First-principles data

K2MnZr2S6 in No. 12 by hybrid DFT (HSE06) => theoretical direct band gap 2.14 eV
CsBr4 in P21/c by hybrid DFT (HSE06) => theoretical direct band gap 3.11 eV, theoretical E_gap with SO coupling 3.03 eV
Li3RaP2 in No. 12 by DFT (r2SCAN) => theoretical direct band gap 0.92 eV, theoretical E_gap with SO coupling 0.76 eV
SrAl2O4 in C2 by hybrid DFT (HSE06) => theoretical direct band gap 6.05 eV, theoretical E_gap with SO coupling 5.89 eV; vs observed: SrAl2O4 (P21): band gap = 6.5 eV
Sc3BO6 in No. 36 by hybrid DFT (HSE06) => theoretical direct band gap 5.64 eV, theoretical E_gap with SO coupling 5.63 eV
LiCaP in No. 62 by hybrid DFT (HSE06) => theoretical direct band gap 2.03 eV, theoretical E_gap with SO coupling 2.02 eV
K2CuBr5 in No. 107 by hybrid DFT (HSE06) => theoretical direct band gap 0.81 eV, theoretical E_gap with SO coupling 0.77 eV
CaBi6O4(PO4)4 in No. 2 by DFT (r2SCAN) => theoretical direct band gap 4.19 eV, theoretical E_gap with SO coupling 3.61 eV
MgSnTeO6 in No. 163 by hybrid DFT (HSE06) => theoretical direct band gap 4.20 eV
C9H14BrNO in No. 9 by r2SCAN+rVV10 => theoretical direct band gap 3.71 eV
Ag2SiO3 (silver metasilicate) in No. 19 by hybrid DFT (HSE06) => theoretical direct band gap 2.02 eV, theoretical E_gap with SO coupling 2.00 eV
Nd3CuSnSe7 in P63 by hybrid DFT (HSE06) (remark: 4f levels left out) => theoretical direct band gap 2.16 eV, theoretical E_gap with SO coupling 2.07 eV, theoretical lowest direct energy gap with spin–orbit effects 2.09 eV